First-principles data

Crystal	Space group	System	Theory	Remark	Result
Am6WO12	R-3	-	r2SCAN meta-GGA	-	closest W–O contact distance 1.94 Å; closest Am–O contact distance 2.24 Å
TaW	C2/m	-	r2SCAN meta-GGA	-	imaginary part of the dielectric constant at a wavelength of 633 nm 22
perovskite NaCoF3	-	temp. 300 K	r²SCAN+U	-	lattice thermal conductivity (κ_l) along [100] 2.5 W m⁻¹ K⁻¹; lattice thermal conductivity κ_l in the b direction 2.7 W m⁻¹ K⁻¹; κ_lat (c axis) 2.6 W m⁻¹ K⁻¹
CsTiSnBr6	C2	-	r²SCAN+U+rVV10	-	300 K effective density of valence-band states N_V 4e+20 cm^-3; valence-band separation E_v1 − E_v2 within the VBM spin channel 0.29 eV; energy separation between the spin-up and spin-down valence-band maxima 0.24 eV
Fd-3m YNi2(100) on I4/mcm TlInSe2(110)	-	-	r²SCAN+rVV10	this method failed a lab check: work of separation	work per unit area to separate the interface into two free surfaces 2.18 J/m2
SmDyBr3	C2/m	-	HSE06 hybrid DFT	4f levels left out	calculated bandgap energy 1.13 eV
Hf3Mo3As2P	P-62m	-	r2SCAN meta-GGA	-	L* 76; CIELAB a* -2; b* -2; C*_ab 3
Re3S4Br(010) slab	P2_1/c	S termination above S and ReBr	r2SCAN meta-GGA	-	empty surface state depth below E_C 0.38 eV; direction-averaged surface stress (tensile positive) 0.1 N/m
LaAg6Zn2	P4/mmm	-	r2SCAN meta-GGA	-	real part ε_1 of the complex permittivity for 633 nm light -16; imaginary part of the dielectric constant at a wavelength of 633 nm 11
Rb2HgZr3O8	R3m	-	r2SCAN meta-GGA	-	average volume per atom 18.1 Å3/atom
Mg2Rh4Ga3	C2/m	-	r2SCAN meta-GGA	-	stiffness matrix element C44 69.2 GPa; stiffness matrix element C55 59.8 GPa; stiffness matrix element C66 74.1 GPa; stiffness matrix element C15 10.8 GPa; stiffness matrix element C25 18.1 GPa; stiffness matrix element C35 25.3 GPa
SrCaZnAs2	Cmc2_1	p-type conduction	HSE06 + SOC	-	Seebeck coefficient α for a doping density of 1e+18/cm³ at 600 K 520 uV/K; Seebeck coefficient α for a doping density of 1e+19/cm³ at 600 K 327 uV/K; Seebeck coefficient α for a doping density of 1e+20/cm³ at 600 K 162 uV/K; Seebeck coefficient α for a doping density of 1e+21/cm³ at 600 K 64 uV/K
RbKTe2	P-62m	-	r²SCAN+rVV10	-	E_form -0.99 eV/atom
Na3AuO2	Ibam	-	r2SCAN meta-GGA	-	energy above the ground-state hull 0.0 meV per atom; energy of cohesion 3.26 eV/atom; volumetric mass density 5.70 g cm⁻³; spin-orbit-corrected formation energy per atom -1.200 eV/atom
Mg2Au3	Fdd2	-	r2SCAN meta-GGA	-	real part ε_1 of the complex permittivity for 633 nm light -16; imaginary part of the dielectric constant at a wavelength of 633 nm 21
Ti3Nb2Al3	Immm	-	r2SCAN meta-GGA	-	Ti 3d electron count per atom (filled states) 2.9; DOS-weighted average of E − E_F over occupied Ti 3d states -1.52 eV; Nb 4d electron count per atom (filled states) 4.3; DOS-weighted average of E − E_F over occupied Nb 4d states -1.94 eV; Al 3p electron count per atom (filled states) 2.4; DOS-weighted average of E − E_F over occupied Al 3p states -2.87 eV
W3Ru2Ni	P4/mmm	-	GGA-PBEsol	-	average volume per atom 14.0 Å3/atom
KTcO4	P21/c	-	r²SCAN+rVV10	-	net magnetization 0.00 μB/atom
rhombohedral MoS2	-	+1% [1-100] uniaxial strain	GFN1-xTB (tight binding)	doubtful: it relaxed to a cell whose proportions differ from the given one's by over 8%	minimum optical phonon frequency ω_min at the Γ point (imaginary modes negative) 236.4 cm^-1
InxAl1−xAs (x = 0.1875)/AlAs heterostructure grown on In0.1875Al0.8125As(110)	-	-	HSE06 + SOC	-	CBM of the second layer relative to the first layer -0.119 eV; VBM of the first layer relative to the second layer 0.079 eV; calculated band gap E_g of the first layer 1.975 eV; calculated band gap E_g of the second layer 1.935 eV
MnIn2Zr2S6	C2/m	-	r2SCAN meta-GGA	-	mean on-site force constant Φ_ii of Mn 54 N/m; mean on-site force constant Φ_ii of In 19 N/m; mean on-site force constant Φ_ii of Zr 152 N/m; mean on-site force constant Φ_ii of S 100 N/m
Li2PaWO6	P-1	-	HSE06 hybrid DFT	-	calculated smallest direct gap 1.24 eV
Ti3CoIr2GaAl2	Amm2	-	r2SCAN meta-GGA	-	density of electronic states at ε_F 0.35 per eV per atom
ZrTe3(001)/Ca2V2O7(001) contact	-	-	r²SCAN+rVV10 with HSE06 band edges	this method failed a lab check: a barrier's change between two metals on one substrate	Schottky barrier Φ_n 1.73 eV; Schottky barrier Φ_p 2.78 eV
KC5	Pmmm	(001) surface	r2SCAN meta-GGA	-	E_surf 0.14 J/m2
Ba9Pb16Zr8O25Se2S14	I4/mmm	-	r2SCAN meta-GGA	-	volumetric mass density 6.96 g cm⁻³; signed distance to the hull of all other phases (positive above) 13 meV per atom; energy of cohesion 5.36 eV/atom
FrTl5F6	C2/m	-	r2SCAN meta-GGA	-	electron effective mass m_n* (density of states) 0.78 mₑ; effective density of states at the conduction band edge at 300 K 1.7e+19 cm^-3; energy separation between the two lowest conduction bands 0.43 eV; hole effective mass 1.7 mₑ; m*_DOS,h 4.1 mₑ; 300 K effective density of valence-band states N_V 2e+20 cm^-3
Fe2CoSn	F-43m	In_Sn, 1 in every 8 substituted	MACE-MPA-0 (machine-learned potential)	-	substitution energy E_sub 0.30 eV
MnFeN2	I-42d	-	r2SCAN meta-GGA	-	mean Bader charge on manganese atoms 1.48 e; mean Bader charge on iron atoms 1.36 e; mean Bader charge on nitrogen atoms -1.42 e
Tl3Ge2Br2Cl5	I4/mmm	-	r²SCAN+rVV10	-	m_e* 0.30 mₑ
Mg(IO3)2	P2_1	-	a hybrid's calculation of manganese's light (HSE06 ΔSCF on r²SCAN+U's structure, scaled to measurement)	-	luminescence energy of divalent manganese 1.831 eV
amorphous SixZr1−xO2 (x = 0.6) on top of Ge	-	-	r2SCAN meta-GGA	a learned potential made the glass; this method failed its lab check	density ρ of the insulating film 3.211 g cm⁻³; ε_inf (insulator) 2.837